r²SCAN+rVV10 gives Fe2SeS2 (space group P1) a volume per atom of 20 Å³ per atom.
rev-vdW-DF2 gives ordered Al0.25Ga0.75Te0.25Se0.25S0.5 (space group P1) (P1-type order, 0% pairs of dissimilar atoms) (remark: doubtful: it relaxed to a cell whose proportions differ from the given one's by over 8%) a volume per atom of 25 Å³ per atom.
DFT (r2SCAN) gives CaAgScS3 (space group P2_1/m) a volume per atom of 21 Å³ per atom.
DFT (LDA) gives Fe2CoMn3 (space group P2/m) (remark: not the ground state; doubtful) a volume per atom of 10 Å³ per atom.
DFT (r2SCAN) predicts that MoO3 (space group P2_12_12_1) has a volume per atom of 15 Å³ per atom. Experiment gives MoO3 (Pnma) a volume of 12.69 Å³/atom (diffraction).
DFT (r2SCAN) gives TiAlSi (space group Cmcm) a volume per atom of 15 Å³ per atom.
DFT (r2SCAN) gives ZnInHfN3 (space group Pm) a volume per atom of 13 Å³ per atom.
r²SCAN+rVV10 predicts that PdPtSb2 (space group P-3m1) has a volume per atom of 21 Å³ per atom.
r²SCAN+rVV10 gives ScSe2Br2 (space group P-1) a volume per atom of 29 Å³ per atom.
r²SCAN+rVV10 predicts that Ho3ONSe2 (space group C2/m) has a volume per atom of 20 Å³ per atom.
hybrid DFT (HSE06) gives L12 PtCu3 ((001) biaxial strain, ε = -1.2%) a volume per atom of 13 Å³ per atom.
DFT (r2SCAN) gives La3AgN3 (space group P4/mmm) a volume per atom of 19 Å³ per atom.
TM gives bcc La (at 2 GPa) a volume per atom of 34 Å³ per atom. When La (Fm-3m) at ambient pressure is measured, the volume is 37.30 Å³/atom (diffraction).
HSEsol predicts that YScNb2Ge2 (space group P4mm) has a volume per atom of 20 Å³ per atom.
optB88-vdW gives CuZn2Ga (space group Pmm2) a volume per atom of 15 Å³ per atom.
r²SCAN+rVV10 gives PbGeTe3 (space group P-31m) a volume per atom of 33 Å³ per atom.
DFT (PBEsol) gives MnFe5Al3 (space group Fmm2) (remark: doubtful) a volume per atom of 11 Å³ per atom.
DFT (PBE) predicts that BaTm2ZnO5 (space group Pnma) has a volume per atom of 14 Å³ per atom. In experiments on it, the volume is 13.57 Å³/atom (diffraction).
PET-MAD-S 1.6 (machine-learned potential) predicts that Y3Sc3AsSe5 (space group Cm) has a volume per atom of 22 Å³ per atom.
r²SCAN+rVV10 predicts that SmBe2ScS5 (space group Cm) has a volume per atom of 18 Å³ per atom.
DFT (r2SCAN) predicts that La3ZnSn3 (space group C2/m) has a volume per atom of 29 Å³ per atom.
DFT (r2SCAN) gives a chemically disordered alloy of SrGa0.4Al3.6O7 (space group C2/c) a volume per atom of 13 Å³ per atom.
DFT (r2SCAN) predicts that Nb8Pb (space group I4/mmm) has a volume per atom of 19 Å³ per atom.
DFT (r2SCAN) gives Y2Mg7 (space group R-3m) a volume per atom of 25 Å³ per atom.